Computed values

* Cu2O4W in I4_1/amd: PBE formation energy -1.34 eV per atom
* CFLa in C2/m: r2SCAN+rVV10 density 5.74 g/cm³, cohesive energy 6.52 eV/atom, states at Fermi level 0.27 per eV per atom
* Ca5MgP4 in P21/m, start: r²SCAN: GW (G0W0 from r2SCAN) calculated band gap 2.36 eV
* Li3LaAs2 in C2/m, no spin: PBE formation energy -0.93 eV per atom
* AlC2LiN4 in I-42d: r2SCAN+D4 static dielectric constant 5.3
* magnesium tetraboride in Pnma: PBE shear modulus 113 GPa, Young's modulus 274 GPa
* KBC4N4 in I41/a: HSE06 calculated least direct gap 7.89 eV
* AcClO2Pb in Cmcm: r2SCAN, of the electrons alone, at long wavelengths refractive index 2.095, birefringence 0.058
* K2O8P2Zr in P-3: r2SCAN electronic permittivity 2.55, lowest optical vibration 91 cm⁻¹, highest vibration at Γ, with the longitudinal shift 1195 cm⁻¹, largest principal refractive index 1.61, largest principal Born charge of Zr 5.72 e
* Nb2TcW in Fm-3m, (1 1 1) slab: r2SCAN+rVV10 surface energy 3.52 J/m²
* CaO4Ti2 in I4_1/a: r2SCAN+U density 3.75 g/cm³
* InGaAl2N4 in P-42m, neutral In vacancy, 32-atom cell: PBEsol net spin moment of the cell 3 μB, largest spin moment on one atom 0.460 μB
* BaSr(O2)2 in P4/mmm: r2SCAN+rVV10 net magnetic moment 0.00 μB per atom
* B32 GaLi, -1% isotropic strain within the (001) plane: MACE-MPA-0 (machine-learned potential) (remark: without LO-TO splitting) highest zone-center phonon frequency 341 cm⁻¹
* manganese dibromide in C2/m: r2SCAN+U+rVV10 volume 26.6 Å³ per atom
* FeIrP in Pnma: r2SCAN formation energy -0.37 eV per atom
* F7NiY in P2_1: r2SCAN density 4.09 g/cm³, energy above competing phases -37 meV/atom, cohesive energy 4.56 eV/atom
* C3NbTaTi in I4mm: PET-OMat-S (machine-learned potential) (remark: without LO-TO splitting) highest zone-center phonon frequency 666 cm⁻¹
* AsKMn4Sb2 in P4/mmm: r2SCAN calculated least direct gap 0.43 eV
* Si: the Si(001) surface with 3 Si added, structure 636298: r2SCAN energy from the start -1.29 eV
* BaF5Y in C2/c: r2SCAN formation energy -4.38 eV per atom
* PbPd3 in Pm-3m: LDA volume 16.0 Å³ per atom [measured: volume = 16.16 Å³/atom (diffraction)]
* BiIrZr in F-43m: r2SCAN+rVV10 hole mass in the heaviest direction 0.55 mₑ, holes' distance to the next band at their edge 0.00 eV, electrons' least distance to the next band, among the states near their edge 2.34 eV, holes' least distance to the next band, among the states near their edge 0.00 eV, mean mass of the heavier carrier 0.55 mₑ
* I-copper(I) tetrathiomolybdate in I-42m: r2SCAN+rVV10 density 4.02 g/cm³, energy above competing phases 68 meV/atom, cohesive energy 4.32 eV/atom